Computed values

BF2 (P21/c) / r²SCAN+D3(BJ) / mass density 2.096 g cm⁻³ / mean nearest-neighbor separation 1.322 angstrom / β (conventional cell) 125.3 deg / min. F–1NN distance 1.319 angstrom / distance from F to its farthest first-shell neighbor 1.328 angstrom; vs experiment: density 1.92 g/cm³ (monoclinic, calculated from crystal structure)
monoclinic In$_{2}$GaBP$_{4}$ (Pm) / GW (G0W0 from HSE06) / calculated band gap E$_{g}$ 1.3 eV
cubic TlPt$_{4}$Ca (F$\bar{4}$3m) / DFT-r2SCAN / absorptive part of the interband relative permittivity at 3 eV 20 / absorptive part of the interband relative permittivity at 5 eV 7.1
zinc-blende ZnSe (F-43m), started as zinc blende / r²SCAN-L / formation enthalpy -0.8 eV per atom; vs experiment: formation enthalpy -163.18 kJ/mol, or -0.8456 eV/atom
orthorhombic Bi$_{2}$BaO$_{5}$ (Cmcm), hole transport / HSE06 + SOC / maximum power factor per unit relaxation time (PF/τ) for Seebeck magnitudes ≥ 100 μV/K at 300 K 10 ×10¹⁰ W/(m K² s) / maximum power factor per unit relaxation time (PF/τ) for Seebeck magnitudes ≥ 100 μV/K at 600 K 27 ×10¹⁰ W/(m K² s)
cubic ordered Al$_{0.75}$In$_{0.25}$Se (Pm$\bar{3}$m), under uniaxial strain of +0.8% in the [110] direction / DFT-r2SCAN / E$_{strain}$ 0.269 meV/atom / σ$_{uniaxial}$ (tensile > 0) 0.478 GPa
tetragonal AlZnPd$_{2}$La (I$\bar{4}$m2) / DFT-r2SCAN / average Bader charge of La 1.59 e / average Bader charge of Pd -1.59 e / average Bader charge of Zn 0.13 e / average Bader charge of Al 1.46 e
DyBi2O4I (P4/mmm), Te on I's site / r²SCAN with HSE06 band edges (remark: 4f levels left out) / E(0/-) - E$_{VBM}$ 1.18 eV / E$_{CBM}$ - E(0/-) 0.99 eV
rhombohedral ordered RhBiSe$_{0.75}$S$_{0.25}$ (R3), under uniaxial strain of -0.8% in the [11$\bar{2}$0] direction / DFT-PBEsol / lowest zone-centre optic mode frequency (negative when imaginary) 75.46 cm⁻¹
trigonal KSbS$_{2}$ (P$\bar{3}$m1) / DFT (LDA) / lowest zone-centre optic mode frequency (negative when imaginary) 59.22 cm⁻¹
amorphous Si58Al24Y18 oxynitride with 6% N / a learned potential / ρ 2.972 g cm⁻³ / number density of atoms 73.859 atoms/nm³ / average cation coordination number 4.488
NaPd2Te3 (R3m) / isotropic Eliashberg theory in r²SCAN / T$_{c}$ obtained from the isotropic Eliashberg equations with the r²SCAN functional 2.1 K
CaCu5-type lanthanum pentanickel / vdW-DF3-opt2 / average volume per atom 14 Å3/atom; vs experiment: volume 14.42 Å³/atom (diffraction)
monoclinic Ba$_{6}$As$_{2}$PN (P2$_{1}$/c) / r²SCAN+rVV10 / effective mass of electrons along the crystallographic b axis 0.28 m_0 / effective electron mass at 14° to the a direction 0.32 m_0 / electron effective mass at 14° from c* 0.44 m_0
CuAuIn2 (Amm2) / DFT-r2SCAN / minimum Cu–Au interatomic distance 2.64 angstrom / minimum Cu–In interatomic distance 2.67 angstrom / minimum Au–In interatomic distance 2.84 angstrom
monoclinic Fe$_{2}$CuCl$_{6}$ (Cc) / DFT-HSE06 / calculated minimum direct band gap 1.36 eV